First-principles data

Fe4ZrSc (No. 216)
functional: DFT (r2SCAN)
shear modulus: 81 GPa
Young's modulus E: 202 GPa

In5Ge4Se14 (C2/m)
functional: r²SCAN+rVV10
shear modulus: 16 GPa
Young's modulus E: 42 GPa

BiAu2Sc2 (No. 127)
functional: DFT (r2SCAN)
shear modulus: 20.2 GPa
Young's modulus E: 56.5 GPa
Poisson ratio (ν): 0.40
volumetric mass density: 10.7 g/cm^3
bulk modulus under hydrostatic loading: 94.1 GPa
AU: 2.8

Zn3WTi4 (No. 123)
functional: DFT (r2SCAN)
shear modulus: 61.3 GPa
Young's modulus E: 159 GPa
Poisson ratio (ν): 0.30
volumetric mass density: 7.59 g/cm^3
bulk modulus under hydrostatic loading: 130 GPa
AU: 1.2

alpha-MoCs2O4
functional: DFT (r2SCAN)
shear modulus: 7.9 GPa
Young's modulus E: 21.2 GPa
Poisson ratio (ν): 0.34
volumetric mass density: 4.35 g/cm^3
bulk modulus under hydrostatic loading: 21.7 GPa
AU: 1.6
experimental value: density 4.36 g/cm³ (orthorhombic, ceramic, 298 K, theoretical density from X-ray lattice parameters, powder XRD)

FeCl2 (No. 12)
functional: r²SCAN+U+rVV10
shear modulus: 9.2 GPa
Young's modulus E: 24.7 GPa
Poisson ratio (ν): 0.34
volumetric mass density: 3.25 g/cm^3
bulk modulus under hydrostatic loading: 22.6 GPa
AU: 9.2
experimental value: FeCl2 (R-3m): bulk modulus 35.3 GPa; FeCl2 (hexagonal, R-3m): density 3.16 g/cm³ (298 K)

Ti2SnC MAX phase (P63/mmc)
functional: DFT (r2SCAN)
shear modulus: 100 GPa
Young's modulus E: 245 GPa
Poisson ratio (ν): 0.22
volumetric mass density: 6.32 g/cm^3
bulk modulus under hydrostatic loading: 146 GPa
AU: 0.00
experimental value: shear modulus 83.9 GPa, Young's modulus 207.4 GPa, Poisson's ratio 0.24, density 6.36 g/cm³, bulk modulus 152 GPa (211 MAX phase, hexagonal, powder, 300 K, high-pressure synchrotron XRD in DAC)

Al3RhNi2Hf3 (No. 189)
functional: DFT (r2SCAN)
shear modulus: 63.8 GPa
Young's modulus E: 169 GPa
Poisson ratio (ν): 0.32
volumetric mass density: 9.66 g/cm^3
bulk modulus under hydrostatic loading: 160 GPa
AU: 2.4

AlCr6Si (No. 200)
functional: DFT (r2SCAN)
shear modulus: 123 GPa
Young's modulus E: 248 GPa
Poisson ratio (ν): 0.01
volumetric mass density: 6.14 g/cm^3
bulk modulus under hydrostatic loading: 84.3 GPa
AU: 0.01

ZnCoSc2C (No. 123)
functional: DFT (r2SCAN)
shear modulus: 75.4 GPa
Young's modulus E: 187 GPa
Poisson ratio (ν): 0.24
volumetric mass density: 4.99 g/cm^3
bulk modulus under hydrostatic loading: 119 GPa
AU: 0.86

InAg2AsSe4 (No. 1)
functional: r²SCAN+rVV10
shear modulus: 17.7 GPa
Young's modulus E: 46.4 GPa
Poisson ratio (ν): 0.31
volumetric mass density: 6.59 g/cm^3
bulk modulus under hydrostatic loading: 39.3 GPa
AU: 0.43

Ta4CrSe4 (No. 55)
functional: r²SCAN+rVV10
shear modulus: 23.3 GPa
Young's modulus E: 57.7 GPa
Poisson ratio (ν): 0.24
volumetric mass density: 8.99 g/cm^3
bulk modulus under hydrostatic loading: 23.3 GPa
AU: 5.8

Co4SrO8 (No. 12)
functional: r²SCAN+U
shear modulus: 54 GPa
Young's modulus E: 137 GPa

PdMn2Ti3 (No. 123)
functional: DFT (r2SCAN)
shear modulus: 77.1 GPa
Young's modulus E: 203 GPa
Poisson ratio (ν): 0.32
volumetric mass density: 7.21 g/cm^3
bulk modulus under hydrostatic loading: 186 GPa
AU: 0.68

GaZn2Ba8 (No. 12)
functional: DFT (r2SCAN)
shear modulus: 6.1 GPa
Young's modulus E: 15.5 GPa
Poisson ratio (ν): 0.26
volumetric mass density: 4.39 g/cm^3
bulk modulus under hydrostatic loading: 9.7 GPa
AU: 2.4

SrPd2Zn4 (P42/mnm)
functional: DFT (r2SCAN)
shear modulus: 29.0 GPa
Young's modulus E: 78.4 GPa
Poisson ratio (ν): 0.35
volumetric mass density: 7.57 g/cm^3
bulk modulus under hydrostatic loading: 87.7 GPa
AU: 0.63

Al2Pd4ZrLa (No. 187)
functional: DFT (r2SCAN)
shear modulus: 33.8 GPa
Young's modulus E: 92.5 GPa
Poisson ratio (ν): 0.37
volumetric mass density: 7.82 g/cm^3
bulk modulus under hydrostatic loading: 115 GPa
AU: 0.22

VMgO2 (No. 227)
functional: r²SCAN+U
shear modulus: 118 GPa
Young's modulus E: 289 GPa
Poisson ratio (ν): 0.23
volumetric mass density: 4.60 g/cm^3
bulk modulus under hydrostatic loading: 176 GPa
AU: 0.14

Ga4Dy3Sm2 (No. 14)
functional: DFT (r2SCAN)
shear modulus: 35 GPa
Young's modulus E: 89 GPa

Zr6NiAs2 (P-62m)
functional: DFT (r2SCAN)
shear modulus: 71.4 GPa
Young's modulus E: 181 GPa
Poisson ratio (ν): 0.27
volumetric mass density: 7.15 g/cm^3
bulk modulus under hydrostatic loading: 130 GPa
AU: 0.10

Zr2Si2SbTe (No. 129)
functional: DFT (r2SCAN)
shear modulus: 49 GPa
Young's modulus E: 114 GPa

AuBaS6 (No. 2)
functional: r²SCAN+rVV10
shear modulus: 17.5 GPa
Young's modulus E: 43.5 GPa
Poisson ratio (ν): 0.24
volumetric mass density: 4.50 g/cm^3
bulk modulus under hydrostatic loading: 24.5 GPa
AU: 2.4

W3P (No. 121)
functional: DFT (PBEsol)
shear modulus: 118 GPa
Young's modulus E: 315 GPa

AuPdHf (No. 129)
functional: DFT (r2SCAN)
shear modulus: 65.8 GPa
Young's modulus E: 176 GPa
Poisson ratio (ν): 0.33
volumetric mass density: 15.2 g/cm^3
bulk modulus under hydrostatic loading: 175 GPa
AU: 1.3

Ta2NbWCo2 (Fmm2)
functional: DFT (r2SCAN)
shear modulus: 95.0 GPa
Young's modulus E: 253 GPa
Poisson ratio (ν): 0.33
volumetric mass density: 14 g/cm^3
bulk modulus under hydrostatic loading: 249 GPa
AU: 0.25

Zn3Ag (No. 63)
functional: DFT (r2SCAN)
shear modulus: 43.1 GPa
Young's modulus E: 113 GPa
Poisson ratio (ν): 0.31
volumetric mass density: 8.49 g/cm^3
bulk modulus under hydrostatic loading: 99.4 GPa
AU: 0.18

Sc3Rh4P4 (Immm)
functional: DFT (r2SCAN)
shear modulus: 87.5 GPa
Young's modulus E: 226 GPa
Poisson ratio (ν): 0.29
volumetric mass density: 6.78 g/cm^3
bulk modulus under hydrostatic loading: 179 GPa
AU: 0.09

MgPtIn2 (Cmcm)
functional: DFT (r2SCAN)
shear modulus: 22.5 GPa
Young's modulus E: 62.3 GPa
Poisson ratio (ν): 0.38
volumetric mass density: 9.00 g/cm^3
bulk modulus under hydrostatic loading: 87.3 GPa
AU: 2.8

Ho3NSe3 (C2/c)
functional: DFT (r2SCAN)
shear modulus: 38.3 GPa
Young's modulus E: 97.1 GPa
Poisson ratio (ν): 0.27
volumetric mass density: 7.41 g/cm^3
bulk modulus under hydrostatic loading: 68.6 GPa
AU: 0.40

KGdThTe6 (Amm2)
functional: DFT (r2SCAN)
shear modulus: 10 GPa
Young's modulus E: 26 GPa

Cu6La6O17 (No. 12)
functional: r²SCAN+rVV10
shear modulus: 54 GPa
Young's modulus E: 142 GPa

C4H5CoN9 (No. 14)
functional: r²SCAN+rVV10
shear modulus: 11.1 GPa
Young's modulus E: 29.4 GPa
Poisson ratio (ν): 0.32
volumetric mass density: 2.03 g/cm^3
bulk modulus under hydrostatic loading: 24.5 GPa
AU: 2.4